DFT results

With r2SCAN, we obtain for Au₆Ca₅Sc (space group Cmmm) an unscreened Drude plasma frequency ħω_p of 5.33 eV, a lowest principal unscreened plasma frequency of 4.83 eV, a lowest plasmon energy of 10.92 eV, a plasmonic quality factor −ε1/ε2 at 633 nm of 1.1, a solar absorptance αs (opaque) of 32 % and a luminous transmittance of a 10 nm thick film of 53 %.
Calculations on F₁₁Hf₂Sn (space group Ibam) with r2SCAN yield a 5d orbital population per Hf atom (occupied states) of 1.4, a hafnium 5d band centre (filled states only, valence band top at zero) of -6.42 eV, a 5s orbital population per Sn atom (occupied states) of 1.2, a tin 5s band centre (filled states only, valence band top at zero) of -4.77 eV, a 5p orbital population per Sn atom (occupied states) of 0.7 and a tin 5p band centre (filled states only, valence band top at zero) of -6.74 eV.
Calculations on C₁₆H₂₈CuN₂O₂ (space group C2/c) (-2.25% (100) biaxial strain, out-of-plane dimension fixed) with r2SCAN+D3(BJ) yield a maximum spin magnetic moment on a single atom of 0.614 Bohr magnetons, a strain energy of 0.501 meV atom⁻¹ and a direction-averaged in-plane stress σip (positive for tension) of -0.504 GPa.
With r2SCAN, we obtain for YbCuSb (space group P63/mmc) a nearest-neighbour Cu–Sb distance of 2.55 Å and a nearest-neighbour Yb–Sb distance of 3.23 Å.
With r2SCAN with HSE06 band edges, we obtain for Pm on Li's site in Li6NBr3 (space group Ibca) (site 16f at 0.18 0.14 0.69, in the growth that favours it most) an energy of formation for net charge +2 with the electron chemical potential at the VBM of -2.08 eV, an energy of formation for net charge +1 with the electron chemical potential at the VBM of 0.17 eV, an energy of formation for net charge 0 with the electron chemical potential at the VBM of 3.24 eV, an energy of formation for net charge -1 with the electron chemical potential at the VBM of 6.71 eV and an energy of formation for net charge -2 with the electron chemical potential at the VBM of 10.83 eV.
With HSE06 + SOC, we obtain for CB electrons in CuIn₂PS₂ (space group I4̄m2) a maximum PF/τ at 300 K of 1.4 ×10¹⁰ W/(m K² s), a maximum PF/τ at 600 K of 3.8 ×10¹⁰ W/(m K² s) and a maximum PF/τ at 900 K of 6.8 ×10¹⁰ W/(m K² s).
Calculations on CeRhTe (space group F4̄3m) with HSE06 yield a calculated band-gap energy of 1.25 eV.
In the lab, unstrained CaO (phase not stated) shows an electron mass of 0.68 m_e (700 to 800 K, polaron, Hall mobility). With HLE17, we obtain for B1 calcia (under biaxial strain of -1.2% in the (110) plane) (remark: doubtful) an electron band mass of 0.67 m_e.
Calculations on ScNiSb(100) [F4̄3m] on a PbZrO₃(001) [Pbam] substrate with r2SCAN+rVV10 yield a work of separation of 1.92 J m-2, a shortest interatomic distance across the interface of 1.86 Å and an interfacial dipole energy of 1.33 eV.
With r2SCAN, we obtain for the (101̄0) surface plane of F₆IrNi (space group P3̄1c) (NiF₄ termination above Ir₂F₄) a specific surface energy of 0.58 J m-2.
Calculations on BiCuS₂ (space group R3̄m) with r2SCAN yield a static dielectric constant of 33.6.
With r2SCAN+rVV10, we obtain for BiCrSe₂ (space group P2₁/m) a formation energy per atom of -0.60 eV/atom.
With r2SCAN, we obtain for Ag₄AuLa₅ (space group P4/mmm) an unscreened Drude plasma frequency ħω_p of 4.85 eV, a lowest principal unscreened plasma frequency of 4.52 eV, a lowest plasmon energy of 10.70 eV, a plasmonic quality factor −ε1/ε2 at 633 nm of 0.20, a solar absorptance αs (opaque) of 41 % and a luminous transmittance of a 10 nm thick film of 33 %.
Calculations on Al₄As₄GaP (space group Imm2) (6 GPa) with GFN1-xTB (tight binding) yield a lowest q = 0 optical phonon frequency ν_opt (minus sign if imaginary) of 25.86 1/cm.
With PBEsol, we obtain for Al₂In₃NSb₄ (space group R3m) a lowest q = 0 optical phonon frequency ν_opt (minus sign if imaginary) of 24.46 1/cm.
With r2SCAN+rVV10, we obtain for AlGaN₂(100) [Pmc2₁] [wurtzite (11-20)] on a BaSnF₆(101̄0) [R3̄] substrate a work of separation of 1.59 J m-2, a shortest interatomic distance across the interface of 1.72 Å and an interfacial dipole energy of 1.31 eV.
Calculations on BeGe₂MgP₄ (space group I4̄) (under biaxial strain of +1% in the (110) plane) with PBEsol yield a volume of 19.8 Å3/atom.
Calculations on NbGa (space group I41/amd) with PET-OMat-S (machine-learned potential) yield an elastic stiffness c44 of 57.65 GPa, a VRH Poisson's ratio of 0.280, a longitudinal sound velocity vl (polycrystalline) of 5.625 km/s, a transverse elastic wave velocity in the polycrystal of 3.109 km/s and a Debye temperature from elastic constants of 402.2 K.
With r2SCAN+rVV10, we obtain for Ag₃Se₈Sn₃ (space group R3̄m) a silver 4d density of states at the Fermi energy per eV per silver atom of 0.42, a tin 5s density of states at the Fermi energy per eV per tin atom of 0.043, a tin 5p density of states at the Fermi energy per eV per tin atom of 0.023 and a selenium 4p density of states at the Fermi energy per eV per selenium atom of 0.59.
With r2SCAN+rVV10, we obtain for Fm-3m Pd(111) on R-3m NiCl2(0001) (remark: this method failed a lab check: work of separation) a work of separation of 0.57 J m-2.
Calculations on Cd₂MgS₂Te (space group P3m1) with SevenNet-l3i5 (machine-learned potential) yield a lowest q = 0 optical phonon frequency ν_opt (minus sign if imaginary) of 35.63 1/cm.
Calculations on the (011) surface plane of Ba₄Se₃Si₂Te₅ (space group P1) (Ba termination above Te, from the bulk band edges) with HSE06 yield a surface ionization energy of 4.35 eV.
Calculations on K2ICl (space group R-3m) with r2SCAN shifted to the HSE06 gap + SOC yield a static index of refraction (electronic only) of 1.66, an ion-clamped dielectric constant of 2.75, an index of refraction n for 589 nm light of 1.69, a long-wavelength refractive-index anisotropy of 0.007, an optical anisotropy Δn (589 nm) of 0.008 and a V-number of 32.
With r2SCAN, we obtain for RbCr2RhO8 (space group C2/m) a formation energy relative to the convex hull of 0.0 meV atom⁻¹, an energy of cohesion of 4.74 eV/atom and a mass density of 3.75 g/cc.
Calculations on CmFeAsO (space group P4/nmm) with r2SCAN shifted to the HSE06 gap yield a static index of refraction (electronic only) of 3.41, an ion-clamped dielectric constant of 11.6, an index of refraction n for 589 nm light of 4.43, a long-wavelength refractive-index anisotropy of 0.739, an optical anisotropy Δn (589 nm) of 1.756 and a threshold energy for direct absorption of 1 per micrometer of 1.09 eV.
With r2SCAN+rVV10, we obtain for In₂Se (indium(I) selenide) (space group P3̄m1) a 5s orbital population per In atom (occupied states) of 1.4, an occupied In 5s band centre relative to EF of -4.95 eV, a 5p orbital population per In atom (occupied states) of 1.5, a 4p orbital population per Se atom (occupied states) of 4.5 and an occupied Se 4p band centre relative to EF of -3.94 eV.
Calculations on a tungsten dopant on a niobium site (WNb) in C₈MoNb₂Ta₅ (space group C2/m) (site fraction 1/4) with r2SCAN+D3(BJ) yield an average DOS within approximately ±0.4 eV of the Fermi level of 0.322 states/eV per atom.
With r2SCAN + SOC, we obtain for H₆LiMgRh (space group P4̄3m) a spin-splitting energy ΔE (VB) of 1 meV, a spin-orbit split-off energy of the conduction band of 0.00 eV and a conduction-band spin splitting of 0.00 meV.
Experimentally, HfTe2 (P-3m1) has a = 3.951, c = 6.658 Å. With PBE+D3, we obtain for 1T-HfTe2 (space group P-3m1) a cell length a of 3.891 Å and a lattice parameter c of 6.576 Å.
Calculations on orthorhombic Cu₄S₄Sn with r2SCAN yield a DOS at the Fermi level (SOC included) of 0.006 per eV per atom.
Calculations on Cl₄SrZn (space group I4₁/a) with r2SCAN and r2SCAN+rVV10 yield an ion-clamped dielectric constant of 3.03, an ε0 − ε∞ of 4.95, an index of refraction of 1.74, a refractive index anisotropy (Δn) of 0.021, a normal-incidence reflectance below the band gap of 0.073 and an electronic dipole polarizability of 14.4 Å³ per formula unit.
With PBEsol, we obtain for Fe₃Ge₄Mn (space group R3) a volume of 12.3 Å3/atom.